Simulation summary

1. AlCu3Sc4 (space group P4/mmm, #123): r²SCAN field gradient Vzz (Sc) -0.11 ×10²¹ V/m², field gradient's asymmetry (Sc) 0.22, quadrupole coupling size (Sc) 0.591 MHz, highest NQR line (Sc) 0.126 MHz, field gradient Vzz (Al) -0.64 ×10²¹ V/m², field gradient's asymmetry (Al) 0.00
2. pyrochlore Ge2In2O7, +1.5% isotropic strain within the (111) plane: HSE06 volume 10.6 Å³/atom; vs expt.: unstrained Ge2In2O7 (C2/m): volume = 12.73 Å³/atom (300 K, diffraction)
3. Ge3Zr (space group Cmcm, #63), (001) facet, film thickness 9.6 Å: HSE06 (remark: doubtful: it includes the strain energy of another functional's geometry) surface energy 1.13 J/m2
4. La2Ti2O7 (space group Cmc21): r²SCAN spontaneous polarisation 39.9 μC/cm², switching barrier upper bound 16.4 meV/atom, polar well depth upper bound 16.4 meV/atom, ideal switching field upper bound 8.0 MV/cm, non-polar reference's energy above the crystal 16.4 meV/atom; vs expt.: La2Ti2O7 (P21): spontaneous polarisation = 5 μC/cm²
5. CuO2Sm (space group R-3m, #166), (11-20) facet, CuO2Sm termination above CuO2Sm, from the bulk band edges: r²SCAN (remark: 4f levels left out) surface ionization energy 4.18 eV
6. ZrPt2S2Te4 (space group P3m1), +1.5% biaxial strain in the (0001) plane: optB88-vdW volume 25.7 Å³/atom
7. NbRuV (space group P4/nmm, #129): r²SCAN elastic constant (C11) 374 GPa, elastic constant (C12) 132 GPa, elastic constant (C13) 180 GPa, elastic constant (C33) 296 GPa, elastic constant (C44) 43.2 GPa, elastic constant (C66) 32.7 GPa
8. MoTa3W2 (space group Cmm2, #35): TM volume 16.7 Å³/atom
9. IrSiSe3 (space group P-31m): r2SCAN+rVV10 volume 22.0 Å³/atom
10. monolayer SnS2 stacked on monolayer HfS2: HSE06 with r2SCAN's spin-orbit shift computed lower sheet's gap 2.007 eV, computed upper sheet's gap 2.457 eV
11. NiTe2(0001)/Zn3P2(101) interface: r2SCAN+rVV10 (remark: this method failed a lab check: work of separation) work of separation 0.62 J/m²
12. beta-Ga2O3 (space group C2/m, #12), Mo atom occupying a Ga lattice site (Mo_Ga): HSE06 transition level above valence band (+3/+2) 1.36 eV, transition level below conduction band (+3/+2) 2.83 eV, transition level above valence band (+2/+1) 2.06 eV, transition level below conduction band (+2/+1) 2.12 eV, transition level above valence band (+1/0) 3.14 eV, transition level below conduction band (+1/0) 1.04 eV
13. LaRu2B6 (space group Immm): r²SCAN elastic constant (C11) 370 GPa, elastic constant (C12) 192 GPa, elastic constant (C13) 112 GPa, elastic constant (C22) 393 GPa, elastic constant (C23) 161 GPa, elastic constant (C33) 506 GPa
14. a-Ge33.33O66.67, N interstitial (N_i): HSE06 (remark: this method failed its lab check; a learned potential made the glass; often metastable) standard deviation over sites of the transition level above valence band (-1/-2) 0.34 eV
15. Tl3PbAl7O13 (space group R3c): r²SCAN density 5.29 g/cm³, energy above competing phases 64 meV/atom, cohesive energy 5.55 eV/atom
16. orthorhombic Cd2O4Sn, +1.5% uniaxial deformation along [001]: PET-MAD-S 1.6+D3(BJ) (machine-learned potential) energy relative to the unstrained cell 1.803 meV/atom, uniaxial stress, positive in tension 3.059 GPa
17. Br12La7Tc (space group R-3, #148): r2SCAN+rVV10 mean electron effective mass 0.66 m_e
18. In2Sc3Zn (space group P4/mmm, #123): r²SCAN states at the Fermi level 0.47 per eV per atom
19. Gd2I2Pb (space group P-3m1, #164): r2SCAN+rVV10 nearest neighbours (Pb–Gd) 3.08 Å, nearest neighbours (Gd–I) 3.20 Å
20. SrAg6Al2 (space group P4/mmm): r²SCAN formation energy -0.13 eV/atom
21. Mg2SeS (space group R-3m): HSE06 complexity factor of the electrons in HSE06 6.1, electron mass in HSE06, in the heaviest direction 1.90 mₑ, least vertical distance from the electrons' band to the next, near its edge, in HSE06 0.60 eV, assured complexity factor of the electrons in HSE06 6.1, assured density-of-states mass of the electrons in HSE06 1.66 mₑ, least vertical distance from the electrons' band to the next, near its edge, in HSE06, up to 5 eV 0.60 eV
22. CoGd2O5Ra (space group Immm, #71): r2SCAN+U Neel temperature 48 K, mean field temperature 205 K, Curie Weiss temperature -18 K, magnon bandwidth 42 meV, fastest magnon speed 1.8 km/s, slowest magnon speed 0.45 km/s
23. O5Sc2Si (space group Pnnm, #58): r²SCAN density 3.02 g/cm³, energy above competing phases 47 meV/atom, cohesive energy 6.89 eV/atom; vs expt.: O5Sc2Si (C2/c): density = 3.49 g/cm³
24. V5W3O20 (space group P1): r2SCAN+U formation energy -2.29 eV/atom